1. RhRu (P3̄m1), under uniaxial strain of +1% in the [112̄0] direction: r2SCAN meta-GGA mean transverse strain -0.255 %
2. AgPd₆Sc (P4/mmm): r2SCAN meta-GGA (remark: metallic, and in good metals electrons carry most of the heat) bulk over shear modulus 3.28, longitudinal sound speed 4.60 km/s, transverse sound speed 2.14 km/s, mean sound speed 2.41 km/s, Debye temperature 287 K, minimum lattice thermal conductivity 0.79 W/(m K)
3. Sm-type Li(101̄4) surface: r²SCAN+rVV10 work function 3.19 eV; vs observed: Li (Im-3m): work function = 2.93 eV
4. Ir₇Mg₄Si₆ (Im3̄m): r2SCAN meta-GGA field gradient Vzz (Mg) 3.00 ×10²¹ V/m², field gradient's asymmetry (Mg) 0.00, quadrupole coupling size (Mg) 14.5 MHz, highest NQR line (Mg) 4.34 MHz, field gradient Vzz (Si) -1.43 ×10²¹ V/m², field gradient's asymmetry (Si) 0.00
5. defect chalcopyrite Al₂CdTe₄: r²SCAN+rVV10 and r²SCAN hole Frohlich coupling 0.659, hole polaron binding 17 meV, hole polaron mass 0.70 m_e, mean longitudinal polar phonon 26 meV
6. VAlY₃S₇ (P6₃): r²SCAN and HSE06 largest longitudinal e 0.79 C/m², largest longitudinal d 8.1 pC/N, largest shear d 7.9 pC/N, size of hydrostatic d 5.1 pC/N, largest longitudinal g 63.4 mV m/N, largest thickness coupling k2 4.3 %
7. Fm-3m NaCl(100) on R3m KBrO3(11-20): r²SCAN+rVV10 work of separation 0.259 J/m², shortest distance across 2.35 Å, interface dipole 0.0703 eV
8. VSr₂N₃ (C2/c), La(Sr) defect, 8f (0.25, 0.11, 0.42), growth conditions giving the lowest defect formation energy: r²SCAN with HSE06 band edges (remark: further charges may be stable) formation energy with Fermi level in mid gap -1.17 eV
9. double perovskite NbEuBa₂O₆ (Fm3̄m): r2SCAN meta-GGA electrons per atom (filled shells, Ba 5p) 5.9, band centre from the valence band top (filled shells, Ba 5p) -11.73 eV, electrons per atom (filled shells, Eu 5d) 1.4, band centre from the valence band top (filled shells, Eu 5d) -3.10 eV, electrons per atom (filled shells, Eu 4f) 6.2, band centre from the valence band top (filled shells, Eu 4f) -0.92 eV
10. SrLaInO4 (Pmc21), (101) surface: r2SCAN meta-GGA surface energy 1.02 J/m2
11. hexagonal Dy(101̄1)/orthorhombic Sr₂Sn(101) stack: r²SCAN+rVV10 shortest distance across 3.07 Å, interface dipole 0.63 eV
12. Zn₂CdMgTe₄ (I4̄2m), Cd(Zn) defect, growth conditions giving the lowest defect formation energy: r²SCAN+rVV10 with HSE06 band edges formation energy with Fermi level at valence band top (charge 0) -0.03 eV
13. D022 InPd₃: r2SCAN meta-GGA electrons per atom (filled shells, Pd 4d) 9.4, band centre from the Fermi level (filled shells, Pd 4d) -2.56 eV, electrons per atom (filled shells, In 5s) 1.1, band centre from the Fermi level (filled shells, In 5s) -6.14 eV, electrons per atom (filled shells, In 5p) 1.9, band centre from the Fermi level (filled shells, In 5p) -3.58 eV
14. millerite (NiS): PET-OMATPES (a learned potential that was trained on r²SCAN), at its own relaxed structure and not DFT's formation energy -0.43 eV/atom; vs observed: formation enthalpy = -82 kJ/mol, or -0.425 eV/atom (millerite, 298.15 K)
15. Co₂Li₁₁O₈ (Pmm2): HSE06 hybrid DFT sizes of the largest moments within atomic spheres (Co) 2.87 μB, sizes of the largest moments within atomic spheres (O) 0.22 μB
16. HgLiCsS₂ (Cmme): r²SCAN+rVV10 isochoric specific heat at 298 K 0.284 J/(g K)